Within r²SCAN, Cd3HgTe2Se2 [Pm] is found to have a hole effective mass (harmonic mean over directions) of 0.153 mₑ.
In experiments on BeTe (F-43m) at ambient pressure, the smallest direct gap is 4.2 eV. BeTe [F-43m] (at 6 GPa) was studied in GGA-PBE, where its calculated smallest direct gap equals 3.537 eV.
Within r²SCAN, TiPN3 [Cc] is found to have a static dielectric constant ε0 of 13.7.
MgB2O4 [Pc] was studied in r²SCAN, where its E_f equals -2.70 eV atom⁻¹.
Within r²SCAN+rVV10, rubidium tribromide [P2_1] is found to have a crystallographic density Dx of 3.84 g/cc, an E_hull (compound itself excluded from the hull) of 19 meV atom⁻¹ and an E_coh of 2.36 eV atom⁻¹.
Experimentally, MgAl2O4 (Fd-3m) has a volume of 9.45 Å³/atom (diffraction). normal spinel magnesium aluminum oxide was studied in rigid-ion Morse (force field), where its volume per atom equals 9.4 Å3/atom.
Within GGA-PBE, K2PdC2 [P-3m1] (-1.2% uniaxial strain along [0001]) is found to have a volume per atom of 24.3 Å3/atom.
NaB2 [P6/mmm] was studied in r²SCAN, where its crystallographic density Dx equals 2.17 g/cc, its E_coh equals 4.23 eV atom⁻¹ and its density of states at the Fermi level equals 0.313 per eV per atom.
Within PBE+D3(BJ), a 2D sheet of Ga4SeS3 [Cm] (number of layers: 1) is found to have a cleaving energy of 0.29 J/m^2.
AlNbO4 [C2/c] was studied in HSE06@PBE, where its calculated smallest direct gap equals 4.909 eV.
Within GGA-PBEsol, HgMgS2 [P3m1] is found to have an E_f of -0.79 eV atom⁻¹.
Y2ReOs3 [P6_3/mmc] was studied in GGA-PBE, where its crystallographic density Dx equals 14.17 g/cc, its E_coh equals 7.19 eV atom⁻¹ and its density of states at the Fermi level equals 1.09 per eV per atom.